Computed values

compound & symmetry & system & method & coefficient of the T-linear term in the electronic heat capacity [mJ/(mol K²)] & measured \\
\hline
niobium monosulfide (NbS) & P$\bar{6}$m2, hexagonal & - & PBEsol+DMFT & 3.660 & - \\
Fe$_2$Ge & - & thin (110)-oriented layer, thickness ≈ 11 Å, Ru substituted for the outermost Fe & PBEsol+DMFT & 51.27 & - \\
Hf$_4$Fe$_3$Ir & P4/mmm, tetragonal & - & PBEsol+DMFT & 28.616 & - \\
TaVGe & P4/nmm, tetragonal & (100) face, t$_{film}$ = 5.4 Å & PBEsol+DMFT & 6.744 & - \\
RuAl$_3$ & P6$_3$/mmc, hexagonal & - & PBEsol+DMFT & 2.512 & - \\
VRhSb & F$\bar{4}$3m, cubic & (110) face, t$_{film}$ = 6.4 Å & PBEsol+DMFT & 36.69 & - \\
Ti$_6$AgSn$_2$ & P$\bar{6}$2m, hexagonal & - & PBEsol+DMFT & 27.738 & - \\
Hf4RhZn & P4/mmm & - & PBEsol+DMFT & 8.700 & - \\
V$_3$PtB$_4$ & Pmmm, orthorhombic & - & PBEsol+DMFT & 20.656 & - \\
NbIr$_7$ & Fm$\bar{3}$m, cubic & lattice fixed to that of ZrIr$_7$ & PBEsol+DMFT & 15.576 & - \\
Ti$_2$Cu$_3$ & Cmcm, orthorhombic & +3% shear, axes [001] and [100] & PBEsol+DMFT & 29.830 & - \\
BaTiAs$_2$ & P6$_3$/mmc, hexagonal & - & PBEsol+DMFT & 2.292 & - \\
WCo$_5$ & Cmmm, orthorhombic & - & PBEsol+DMFT & 43.926 & - \\
CoNiPt$_2$ & P$\bar{6}$m2, hexagonal & - & PBEsol+DMFT & 75.92 & - \\
1T-niobium disulfide (NbS2) & - & - & PBEsol+DMFT & 5.811 & NbS2 (P63/mmc): Sommerfeld coefficient = 18.39 mJ/(mol K²) (below 10 K, from the heat capacity, on a polycrystal) \\
D022 NbPd$_3$ & - & ε$_{biax}$ = -1.2% in the (001) plane & PBEsol+DMFT & 5.400 & - \\
Pd3Ag & Pm-3m & - & PBEsol+DMFT & 10.876 & - \\
VW2CN2 & Amm2 & - & PBEsol+DMFT & 5.862 & - \\
CsCl-type CoGa & - & ε$_{biax}$ = -0.75% in the (111) plane & PBEsol+DMFT & 3.646 & - \\
ZrTi$_2$N$_3$ & R32, rhombohedral & - & PBEsol+DMFT & 6.198 & - \\
La$_2$Rh$_3$Zn & R$\bar{3}$m, rhombohedral & - & PBEsol+DMFT & 7.254 & - \\
Hf$_2$CrIn & P4/mmm, tetragonal & - & PBEsol+DMFT & 7.640 & - \\
LaCo$_2$BC & I4mm, tetragonal & - & PBEsol+DMFT & 5.185 & - \\
Ti$_2$AlC MAX phase & - & - & PBEsol+DMFT & 3.308 & Sommerfeld coefficient = 4.6 mJ/(mol K²) (MAX phase, low-temperature heat capacity) \\
MgPtNiAl & F$\bar{4}$3m, cubic & (110) face, t$_{film}$ = 4.3 Å & PBEsol+DMFT & 5.876 & - \\
Ti4Al3 & - & (0001) film, about 11 Å thick, with Si for the outermost Al & PBEsol+DMFT & 32.655 & - \\
Pd$_3$B & P6$_3$22, hexagonal & - & PBEsol+DMFT & 3.216 & - \\
HfMoSe2Te2 & P-6m2, #187 & - & PBEsol+DMFT & 6.708 & - \\
CaYRh$_4$Sn$_2$ & P$\bar{6}$m2, hexagonal & - & PBEsol+DMFT & 13.144 & - \\
A15 Mo3Sn & Pm-3n & -0.8% biaxial strain in the (110) plane & PBEsol+DMFT & 6.432 & - \\
L12 TiCo$_3$ & - & - & PBEsol+DMFT & 24.784 & - \\
CsTiSe$_2$ & C2/c, monoclinic & ε$_{biax}$ = -3% in the (100) plane & PBEsol+DMFT & 20.708 & - \\